Within r²SCAN+U, CoFeCrO4 (space group #91) is found to have a minimum Co–O interatomic distance of 1.97 Å, a minimum Cr–O interatomic distance of 2.00 Å and a minimum Fe–O interatomic distance of 2.02 Å.
CaLaInSnO6 (space group #7) was studied in a hybrid's calculation of manganese's light (HSE06 ΔSCF on r²SCAN+U's structure, scaled to measurement), where its E_em(Mn²⁺) equals 1.95 eV.
Within r²SCAN+U, Ba2CuMgV2F14 (space group #15) is found to have a Bader volume averaged over Ba sites of 23.0 Å³, a Bader volume averaged over Cu sites of 9.3 Å³, a Bader volume averaged over Mg sites of 5.1 Å³, a Bader volume averaged over V sites of 7.7 Å³ and a Bader volume averaged over F sites of 13.4 Å³.
Within r2SCAN meta-GGA, MoRu3 (space group #59) is found to have a principal EFG component V_zz at the Mo site of -2.37 ×10²¹ V/m², an electric field gradient asymmetry η at the molybdenum nucleus of 0.81, a Mo NQCC (absolute value) of 1.26 MHz and a highest pure quadrupole resonance frequency of molybdenum of 0.345 MHz.
PuOs3B2 (space group #191) was studied in r2SCAN meta-GGA, where its Pu-site μ_spin magnitude (incl. SOC) equals 4.23 μB.
Ta3C2 (space group #166) was studied in r2SCAN meta-GGA, where its ρλ figure of merit along the worst transport axis equals 17.5 ×10⁻¹⁶ Ω m².
CrB-type strontium monosilicide was studied in WC (remark: doubtful), where its Fermi velocity averaged over the Fermi surface equals 3.743 10⁵ m/s.
P-62m Pd2Ge(10-10) on I-42d CuAlS2(101) was studied in r²SCAN+rVV10, where its d_min (film–substrate) equals 2.40 Å.
Within r2SCAN meta-GGA, YWO4 (space group #65) is found to have a D_calc of 7.152 g/cm3, a mean nearest-neighbour distance of 2.003 Å, a unit-cell parameter a of 6.803 Å, a b of 6.945 Å, a c-axis lattice parameter of 3.310 Å and an Y-site bond length averaged over the 6 nearest neighbours of 2.247 Å.
ordered ZnS0.5Se0.25Te0.25 (space group #156) (-2% uniaxial strain along [0001]) was studied in SevenNet-0+D3(BJ) (machine-learned potential), where its mean atomic volume equals 22 Å^3/atom.
Mn2Ni5Ge (space group Pbam) was studied in r2SCAN meta-GGA, where its net magnetization equals 1.29 T and its Fermi-level spin polarization equals 0.0 %.
Within r2SCAN meta-GGA, SrMg (space group #12) is found to have a real permittivity ε′ at 633 nm of -9.4 and an imaginary part of the dielectric function at 633 nm of 7.1.
NiCu4Au5 (space group #123) was studied in r2SCAN meta-GGA, where its Ni 3d partial density of states at the Fermi level per eV per Ni atom equals 0.98, its Cu 3d partial density of states at the Fermi level per eV per Cu atom equals 0.096 and its Au 5d partial density of states at the Fermi level per eV per Au atom equals 0.096.
BaNiIn (space group P21/m) was studied in r²SCAN+rVV10, where its imaginary dielectric function ε_2 (interband only) at 3 eV equals 7.5 and its imaginary dielectric function ε_2 (interband only) at 5 eV equals 5.0.
Within r2SCAN meta-GGA, ordered Mg0.5Zn0.5O (space group #166) is found to have a mean atomic volume of 10 Å^3/atom.
Within mBJ, Al2GeS (space group I-42d) is found to have an energy at which optical absorption first reaches 10 per micrometre of 2.603 eV, a spectral reflectance at 589 nm of 29.93 %, a real part of the complex refractive index at 589 nm of 3.416, an imaginary refractive index (589 nm) of 0.011, a real part of the complex refractive index at 193 nm of 1.418 and an imaginary refractive index (193 nm) of 1.981.
Within r²SCAN+rVV10 with HSE06 band edges, I-42d CuGaS2(110) on R-3c LaAlO3(11-20) is found to have a ΔE_v (CuGaS2 relative to LaAlO3) of 2.81 eV and a ΔE_c (CuGaS2 relative to LaAlO3) of -0.251 eV.
LuRhF7 (space group #4) was studied in r2SCAN meta-GGA, where its conduction-band effective mass equals 21.00 m_0.
SrCrF5 (space group P212121) was studied in r²SCAN+U, where its D_calc equals 4.20 g/cm3.
Within r2SCAN meta-GGA, PdPt6In (space group #123) is found to have a minimum Pd–Pt interatomic distance of 2.79 Å, a shortest Pt–Pt bond length of 2.79 Å and a minimum Pt–In interatomic distance of 2.81 Å.
ScZrZn2Ga2 (space group P-3m1) was studied in r2SCAN meta-GGA, where its principal EFG component V_zz at the Ga site equals 5.06 ×10²¹ V/m², its electric field gradient asymmetry η at the gallium nucleus equals 0.00, its Ga NQCC (absolute value) equals 20.9 MHz and its highest pure quadrupole resonance frequency of gallium equals 10.5 MHz.
2H-vanadium(IV) selenide (space group #194) was studied in r²SCAN+rVV10, where its conduction-band density-of-states effective mass equals 3.8 m_0, its effective density of states in the conduction band at 300 K equals 1.9e+20 per cm³, its gap to the next-higher conduction band in the same spin channel equals 0.30 eV, its effective mass (holes) equals 1.8 m_0, its valence band DOS mass equals 1.8 m_0 and its effective density of states at the valence band edge at 300 K equals 6.3e+19 per cm³.
Within HSE06 hybrid DFT, ordered Ba0.2Sr0.8H2 (space group #166) is found to have a calculated E_g of 1.8 eV.
N_Te in cubic zinc telluride (in the growth that favours it most) was studied in r²SCAN+rVV10 with HSE06 band edges, where its energy of formation for net charge 0 with the electron chemical potential at the VBM equals 2.64 eV and its energy of formation for net charge -1 with the electron chemical potential at the VBM equals 2.72 eV.
A (100) slab of ScNiC2 (space group #129) (ScNiC2 termination above ScNiC2) was studied in r2SCAN meta-GGA, where its outward relaxation of surface Sc atoms relative to the slab center equals -0.19 Å, its outward relaxation of surface Ni atoms relative to the slab center equals -0.05 Å and its outward relaxation of surface C atoms relative to the slab center equals -0.01 Å.
RbFeBr3 (space group #15) was studied in r²SCAN+U+rVV10, where its m_h at 12° to the (001) plane normal equals 22 m_0.
Within DFT (PBEsol), ordered Cr4Al0.5In0.5 (space group #2) (remark: not the ground state; doubtful: it relaxed to a cell whose proportions differ from the given one's by over 8%) is found to have a compression modulus of 226 GPa.
TiPoO4 (space group #18) was studied in r²SCANh, where its calculated E_g equals 2.4 eV.
Within r2SCAN meta-GGA, a (100) slab of La2MgZnS5 (space group #36) (La2MgZnS5 termination above La2MgZnS5, from the bulk band edges) is found to have a valence band maximum below the vacuum level of 5.1 eV.
Within DFT-LDA, VPd2Au (space group #123) (on the lattice of VPd2Cu) is found to have an electronic density of states near the Fermi level (within about 0.2 eV) of 0.794 states/eV per atom and a Fermi velocity averaged over the Fermi surface of 3.985 10⁵ m/s.
Within r²SCAN+rVV10, Cs2PdI2Br2 (space group Pmm2) is found to have a conduction-band density-of-states effective mass of 1.5 m_0, an effective density of states in the conduction band at 300 K of 4.6e+19 per cm³, an energy separation to the next conduction band of 3.54 eV, an effective mass (holes) of 2.2 m_0, a valence band DOS mass of 3.7 m_0 and an effective density of states at the valence band edge at 300 K of 1.8e+20 per cm³.
Within r²SCAN+rVV10 with HSE06 band edges, NiB(110) [Cmcm] on top of Er2O2Se(01-11) [P-3m1] (remark: this method failed a lab check: a barrier's change between two metals on one substrate; 4f levels left out) is found to have a Φ_Bn of 1.39 eV and a Φ_Bp of 1.59 eV.